First-principles data

Calculations on CrSnGeO6 (P42nm) with r2SCAN+U yield a me* in the ab plane of 5.8 mₑ and an effective mass of electrons along the crystallographic c axis of 8.6 mₑ. With DFT-r2SCAN, we obtain for Y2ZnO4 (C2/m) a B/G of 2.18, a compressional wave velocity of 6.35 km s⁻¹, a transverse sound velocity of 3.39 km s⁻¹, an average sound velocity of 3.78 km s⁻¹, a Debye temperature of 467 K and a κL,min of 1.3 W/mK. With DFT-r2SCAN, we obtain for Mg2TaN3 (C2/c) (at T = 300 K) an a-axis lattice thermal conductivity of 28 W/mK, a b-direction phonon thermal conductivity kph of 15 W/mK and a lattice thermal conductivity along the c axis of 30 W/mK. Calculations on LaPt2In2 (I4/mmm) with DFT-r2SCAN yield a ρλ product along the least favorable axis of 15.5 ×10⁻¹⁶ Ω m². Calculations on CsDy2Ag3Te5 (Cmcm) with r2SCAN+rVV10 yield a Vzz(Cs) of 4.08 ×10²¹ V/m², an EFG asymmetry parameter η at the Cs site of 0.32, a magnitude of e²qQ/h at the Cs site of 0.338 MHz and a highest Cs NQR frequency of 0.072 MHz. With r2SCAN+SOC, we obtain for holes in Ba2CaO3 (P-3m1) a Seebeck coefficient at 600 K and a carrier concentration of 1e+18 cm⁻³ of 837 uV/K, a Seebeck coefficient at 600 K and a carrier concentration of 1e+19 cm⁻³ of 639 uV/K, a Seebeck coefficient at 600 K and a carrier concentration of 1e+20 cm⁻³ of 441 uV/K and a Seebeck coefficient at 600 K and a carrier concentration of 1e+21 cm⁻³ of 247 uV/K. With SCAN, we obtain for Cs2PbClBr5 (I4mm) a theoretical lowest direct band-gap energy E_dir of 0.911 eV. Calculations on Na2Sn3Cl8 (C2/m) with DFT-HSE06 yield a theoretical smallest direct gap of 3.57 eV, a theoretical energy gap including spin-orbit interaction of 3.52 eV and a theoretical lowest direct energy gap with spin–orbit effects of 3.52 eV. With DFT-HSE06, we obtain for Ca2AuBi (Fm-3m) (-2.25% isotropic strain within the (001) plane) a ρ of 7.594 g/cm³, a mean nearest-neighbor separation of 3.257 Å, a smallest first-neighbour distance of gold of 3.257 Å, a longest Au–X distance (X = first-shell neighbor) of 3.257 Å and an ε⊥ (normal to the (001) plane) of 0.968 %. With r2SCAN+rVV10, we obtain for the (0001) surface of CsAu3Se2 (P-3m1) (ending in half a plane of Cs over Se, from the bulk band edges) a surface electron affinity (EA) of 2.02 eV. With DFT-r2SCAN, we obtain for Cs4AuSe (I41/amd) an optical absorption per unit volume of a small spherical particle in water between 400 and 700 nm of 5.2 μm²/μm³ and an optical absorption per unit volume of a small spherical particle in water between 700 and 1350 nm of 9.8 μm²/μm³. Calculations on Rb2SOF4 (Cmcm) with DFT-r2SCAN yield a valence-band separation Ev1 − Ev2 of 0.00 eV. With DFT-r2SCAN, we obtain for LuThS2 (R-3m) a ΔHf of -2.06 eV atom⁻¹. Calculations on Li2MnSiO4 (lithium manganese silicate) (Pc) with r2SCAN+U (remark: without LO-TO splitting) yield a highest-frequency Γ mode without LO–TO splitting of 922 cm⁻¹. In experiments on ZnGeP2 (I-42d), the volume is 20.05 Å³/atom (diffraction). With DFT-PBEsol, we obtain for ZnGeP2 (zinc germanium phosphide) (Pmm2) an atomic volume of 19.7 Å³ per atom. Calculations on BaRuPb2O6 (R-3) (at the lattice parameters of CaRuPb2O6) with revTPSS yield a total magnetic moment per atom of 0.14 μ_B/atom. Calculations on GeSbSe2I (C2/m) with r2SCAN+rVV10 yield an occupation n_4p per Se atom of 4.4, a VBM-referenced center of mass of the occupied Se 4p partial DOS of -3.31 eV, an occupation n_5p per I atom of 5.2 and a VBM-referenced center of mass of the occupied I 5p partial DOS of -2.54 eV. With r2SCAN+rVV10 with HSE06 band edges, we obtain for a vacant antimony site (Va_Sb) in InAlSb2 (R3m) (Wyckoff site 3a, (x, y, z) = (0, 0, 0.62), atomic chemical potentials minimizing the defect formation energy) (remark: further charges may be stable) a charge-state +1 formation energy (EF at the VB maximum) of 1.71 eV, a charge-state 0 formation energy (EF at the VB maximum) of 1.85 eV, a charge-state -1 formation energy (EF at the VB maximum) of 2.20 eV, a charge-state -2 formation energy (EF at the VB maximum) of 3.17 eV and a charge-state -3 formation energy (EF at the VB maximum) of 4.23 eV. Calculations on MoIr (P4/mmm) with DFT-PBEsol yield an in-plane ρλ product of 6.795 10⁻¹⁶ Ω m² and a ρλ along the c-axis of 8.609 10⁻¹⁶ Ω m². Calculations on Na3TlTh2Te6 (C2/m) with r2SCAN+rVV10 yield a Vzz(Tl) of 6.96 ×10²¹ V/m², an EFG asymmetry parameter η at the Tl site of 0.27, a Vzz(Th) of -8.31 ×10²¹ V/m², an EFG asymmetry parameter η at the Th site of 0.72, a magnitude of e²qQ/h at the Th site of 625 MHz and a highest Th NQR frequency of 173 MHz. With r2SCAN+U, we obtain for BaPuO4 (Pbcm) a Vzz(Ba) of 4.49 ×10²¹ V/m², an EFG asymmetry parameter η at the Ba site of 0.44, a magnitude of e²qQ/h at the Ba site of 25.6 MHz and a highest Ba NQR frequency of 13.2 MHz. Calculations on BaLaMg2Ni (P4/mmm) with DFT-r2SCAN yield a 11 component of the elastic stiffness tensor in Voigt notation of 71.3 GPa, a 12 component of the elastic stiffness tensor in Voigt notation of 3.9 GPa, a 13 component of the elastic stiffness tensor in Voigt notation of 19.0 GPa, a 33 component of the elastic stiffness tensor in Voigt notation of 97.7 GPa, a 44 component of the elastic stiffness tensor in Voigt notation of 21.3 GPa and a 66 component of the elastic stiffness tensor in Voigt notation of 10.7 GPa. Calculations on K2PdBrCl3 (Amm2) with DFT-HSE06 yield a theoretical smallest direct gap of 2.73 eV and a theoretical energy gap including spin-orbit interaction of 2.69 eV. Calculations on amorphous Sb21Ge10Te59Se10 with r2SCAN+rVV10 (remark: a learned potential made the glass; this method failed its lab check; its conductivities tend to be low) yield an Allen-Feldman thermal conductivity at 600 K of 0.151 W/mK. Calculations on LaCu4In (Cmmm) with DFT-PBEsol yield a min. optical phonon freq. at Γ (imag. as negative) of 69.68 cm⁻¹, a total EPC strength λ of 0.384 and a mean free path of electrons at 300 K of 5.973 nm. With DFT-r2SCAN, we obtain for Zr6RuSb2 (P-62m) a lightness in the CIE L*a*b* color space of 77, an a* of 0.00, a CIELAB b* of 4 and a chroma in the CIE L*a*b* colour space of 4. Calculations on TiP-type HfP (P63/mmc) with DFT-r2SCAN yield an Im ε_inter at ħω = 3 eV of 8.8 and an Im ε_inter at ħω = 5 eV of 11. Calculations on Cu2(SeO3)2·H2O (P21/c) with DFT-r2SCAN yield a hole effective mass mh* at 2° from [001] of 2.9 mₑ, a b-axis hole effective mass of 27 mₑ and a hole effective mass mh* at 2° from the (100) normal of 30 mₑ. Calculations on Zn3MnO4 (Pmn21) with r2SCAN+U yield a conduction-band effective mass along a of 0.17 mₑ, a b-axis electron effective mass of 0.17 mₑ and an effective mass of electrons along the crystallographic c axis of 0.18 mₑ. Calculations on C13H15NO4 (P-1) with r2SCAN+rVV10 yield an atomic volume of 8.8 Å³ per atom. With HSE06+D3, we obtain for CuZn2GaTe4 (I-42m) a theoretical E_gap of 1.87 eV. Calculations on SmMg2H7 (P41212) with DFT-r2SCAN yield an upper limit of the phonon spectrum of 1372 cm⁻¹, a frequency of the highest longitudinal optical (LO) mode at the Γ point of 1372 cm⁻¹, a phonon band centre of 752 cm⁻¹, a first-moment Debye temperature of 1442 K, a largest phonon band gap of 39 cm⁻¹ and an energy of zero-point lattice vibrations of 139.8 meV atom⁻¹.